Calculations on WNbS4 (P-6m2) with PBEsol+DMFT yield an electronic heat capacity coefficient γ of 6.882 mJ/(mol K²). With DFT (r2SCAN), we obtain for LaMgCu (C2/m) an energy above hull of 24 meV/atom, a cohesive energy of 3.33 eV/atom, a states at Fermi level of 0.78 per eV per atom, an unenhanced Sommerfeld coefficient of 5.49 mJ/(mol K²) and a density of 5.10 g/cm³. With DFT (r2SCAN), we obtain for Ru2ZrGa (Fm-3m) an energy above hull of 5 meV/atom, a cohesive energy of 5.88 eV/atom, a states at Fermi level of 0.89 per eV per atom, an unenhanced Sommerfeld coefficient of 8.44 mJ/(mol K²) and a density of 9.83 g/cm³. Calculations on AgNi2TeO6 (P1) with r²SCAN+U yield an isochoric heat capacity (50 K) of 28 J/(mol K), an isochoric heat capacity (100 K) of 79 J/(mol K), an isochoric heat capacity (200 K) of 155 J/(mol K), an isochoric heat capacity (298 K) of 194 J/(mol K), an isochoric heat capacity (600 K) of 233 J/(mol K) and an isochoric heat capacity (1000 K) of 243 J/(mol K). Calculations on the Rh2Pt3 (001) surface (I4/mmm) (9.7 Å film) with PBEsol+DMFT yield an electronic heat capacity coefficient γ of 28.560 mJ/(mol K²). With DFT (r2SCAN), we obtain for Ti5Te4 (I4/m) an energy above hull of 0.0 meV/atom, a cohesive energy of 4.40 eV/atom, a states at Fermi level of 0.52 per eV per atom, an unenhanced Sommerfeld coefficient of 10.98 mJ/(mol K²), a density of 5.97 g/cm³ and a formation energy with spin-orbit coupling of -0.780 eV/atom. Calculations on ordered MnCo2Ga0.75Al0.25 (R-3m) with DFT (r2SCAN) yield an energy above hull of 0.0 meV/atom, a cohesive energy of 4.19 eV/atom, a states at Fermi level of 0.37 per eV per atom, an unenhanced Sommerfeld coefficient of 3.52 mJ/(mol K²) and a density of 8.27 g/cm³. Calculations on La4GaPS2 (P2/m) with r²SCAN+rVV10 yield an energy above hull of 84 meV/atom, a cohesive energy of 5.52 eV/atom, a states at Fermi level of 0.30 per eV per atom, an unenhanced Sommerfeld coefficient of 5.76 mJ/(mol K²) and a density of 5.47 g/cm³. With r²SCAN+rVV10, we obtain for CdAs2 (Pna21) a vibrational entropy (50 K) of 19.2 J/(mol K), a vibrational entropy (100 K) of 46.5 J/(mol K), a vibrational entropy (200 K) of 87.9 J/(mol K), a vibrational entropy (298 K) of 115.5 J/(mol K), a vibrational entropy (600 K) of 166.2 J/(mol K) and a vibrational entropy (1000 K) of 204.3 J/(mol K). With DFT (PBEsol), we obtain for Ca2V2O7 (C2/m) a mean electronic relative permittivity of 3.779, a mean linear thermal expansion coefficient at 300 K of 3.354 10⁻⁶/K, a mean Grüneisen parameter at 300 K of 0.355, a heat capacity at constant pressure at 300 K of 206.4 J/(mol K), an entropy at 298.15 K of 227.4 J/(mol K) and a long-wavelength refractive index (mean over directions) of 1.944. When Ca2V2O7 (P-1) is measured, the heat capacity is 50.08 cal/(mol K) (298 K) and the standard entropy is 220.5 J/(mol K) (298 K). With DFT (r2SCAN), we obtain for BaSb (P-6m2) an entropy at 298.15 K of 98.86 J/(mol K). With DFT (r2SCAN), we obtain for 2H-SiC a volume at 300 K of 10.43 Å³/atom, a density at 300 K of 3.19 g/cm³, a static bulk modulus of 228 GPa, a bulk modulus at 0 K of 222 GPa, a bulk modulus at 300 K of 222 GPa and a heat capacity at constant pressure at 300 K of 27.0 J/(mol K). Experiment gives it a volume of 10.34 Å³/atom (diffraction) and a density of 3.2 g/cm³ (2H wurtzite, single crystal, X-ray density, X-ray diffraction). Experiment gives SiC (phase not stated) a bulk modulus of 224 GPa and a heat capacity of 28 J/(mol K). With PBEsol+DMFT, we obtain for Zr4NiPd3Sb4 (Fmm2) an electronic heat capacity coefficient γ of 29.89 mJ/(mol K²). Calculations on TcH3C2O2Cl2 (P-1) with r²SCAN+rVV10 yield an isochoric heat capacity (50 K) of 33 J/(mol K), an isochoric heat capacity (100 K) of 71 J/(mol K), an isochoric heat capacity (200 K) of 114 J/(mol K), an isochoric heat capacity (298 K) of 139 J/(mol K), an isochoric heat capacity (600 K) of 183 J/(mol K) and an isochoric heat capacity (1000 K) of 211 J/(mol K). With DFT (r2SCAN), we obtain for Y5AgZn2 (I4/mcm) an energy above hull of 43 meV/atom, a cohesive energy of 3.54 eV/atom, a states at Fermi level of 0.95 per eV per atom, an unenhanced Sommerfeld coefficient of 17.92 mJ/(mol K²) and a density of 5.45 g/cm³. Calculations on Ba2La4Sb3O2 (I4/mmm) with r²SCAN+rVV10 yield an energy above hull of 30 meV/atom, a cohesive energy of 5.23 eV/atom, a states at Fermi level of 0.35 per eV per atom, an unenhanced Sommerfeld coefficient of 9.0 mJ/(mol K²), a density of 6.12 g/cm³ and a formation energy with spin-orbit coupling of -2.005 eV/atom. Calculations on LiAsF6·3H2O (P63mc) with r²SCAN+rVV10 yield a vibrational entropy (50 K) of 36 J/(mol K), a vibrational entropy (100 K) of 94 J/(mol K), a vibrational entropy (200 K) of 209 J/(mol K), a vibrational entropy (298 K) of 306 J/(mol K), a vibrational entropy (600 K) of 520 J/(mol K) and a vibrational entropy (1000 K) of 699 J/(mol K). Calculations on RbK2Zn2F7 (I4/mmm) with DFT (r2SCAN) yield a vibrational entropy (50 K) of 29 J/(mol K), a vibrational entropy (100 K) of 108 J/(mol K), a vibrational entropy (200 K) of 252 J/(mol K), a vibrational entropy (298 K) of 356 J/(mol K), a vibrational entropy (600 K) of 554 J/(mol K) and a vibrational entropy (1000 K) of 706 J/(mol K). Calculations on CaPt5B2 (Immm) with DFT (r2SCAN) yield an energy above hull of 102 meV/atom, a cohesive energy of 5.92 eV/atom, a states at Fermi level of 0.29 per eV per atom, an unenhanced Sommerfeld coefficient of 5.44 mJ/(mol K²), a density of 14.71 g/cm³ and a formation energy with spin-orbit coupling of -0.529 eV/atom. Calculations on the TiCoP (001) surface (Pnma) (6.8 Å film) with PBEsol+DMFT yield an electronic heat capacity coefficient γ of 7.833 mJ/(mol K²). Calculations on amorphous Ta65Ir21Si14 with DFT (r2SCAN) (remark: a learned potential made the glass) yield a states at Fermi level of 0.63 per eV per atom and a bare Sommerfeld coefficient of 1.8 ×10⁻⁴ k_B/K per atom. Calculations on the orthorhombic SrNbO3 (001) surface (5.7 Å film) with PBEsol+DMFT yield an electronic heat capacity coefficient γ of 7.335 mJ/(mol K²). Calculations on PdCu9Au2 (P4/mmm) with DFT (r2SCAN) yield an energy above hull of 0.0 meV/atom, a cohesive energy of 3.90 eV/atom, a states at Fermi level of 0.22 per eV per atom, an unenhanced Sommerfeld coefficient of 6.1 mJ/(mol K²), a density of 11.6 g/cm³ and a formation energy with spin-orbit coupling of -0.075 eV/atom. Calculations on Ce3Rh2 (R-3) with DFT (r2SCAN) yield an energy above hull of 15 meV/atom, a cohesive energy of 5.19 eV/atom, a states at Fermi level of 1.56 per eV per atom, an unenhanced Sommerfeld coefficient of 18.35 mJ/(mol K²) and a density of 8.42 g/cm³. With DFT (r2SCAN), we obtain for Mg4Ru2GeSi (P-6m2) an energy above hull of 66 meV/atom, a cohesive energy of 3.80 eV/atom, a states at Fermi level of 0.55 per eV per atom, an unenhanced Sommerfeld coefficient of 10.40 mJ/(mol K²) and a density of 4.85 g/cm³. Calculations on antiperovskite La3AlN with r²SCAN+rVV10 yield an energy above hull of 0.0 meV/atom, a cohesive energy of 5.15 eV/atom, a states at Fermi level of 0.46 per eV per atom, an unenhanced Sommerfeld coefficient of 5.40 mJ/(mol K²) and a density of 5.79 g/cm³. Calculations on Hf2Cu7 (C2/m) with DFT (r2SCAN) yield an energy above hull of 0.0 meV/atom, a cohesive energy of 4.61 eV/atom, a states at Fermi level of 0.56 per eV per atom, an unenhanced Sommerfeld coefficient of 11.79 mJ/(mol K²), a density of 10.95 g/cm³ and a formation energy with spin-orbit coupling of -0.169 eV/atom. With PBEsol+DMFT, we obtain for K2ScRuO6 (Fm-3m) (on the lattice of K2LaRuO6) an electronic heat capacity coefficient γ of 18.64 mJ/(mol K²). With PBEsol+DMFT, we obtain for HfTaNb (Imma) an electronic heat capacity coefficient γ of 14.490 mJ/(mol K²). With PBEsol+DMFT, we obtain for a 2D sheet of Hf2VS6 (R-3) (2 layers) an electronic heat capacity coefficient γ of 56.547 mJ/(mol K²). With PBEsol+DMFT, we obtain for LaPtPdGa2 (P4/nmm) an electronic heat capacity coefficient γ of 7.935 mJ/(mol K²). Calculations on Zr3ZnO (Cmcm) with r²SCAN, harmonic, at constant volume yield a harmonic heat capacity at 298 K by r2SCAN of 113.0 J/(mol K).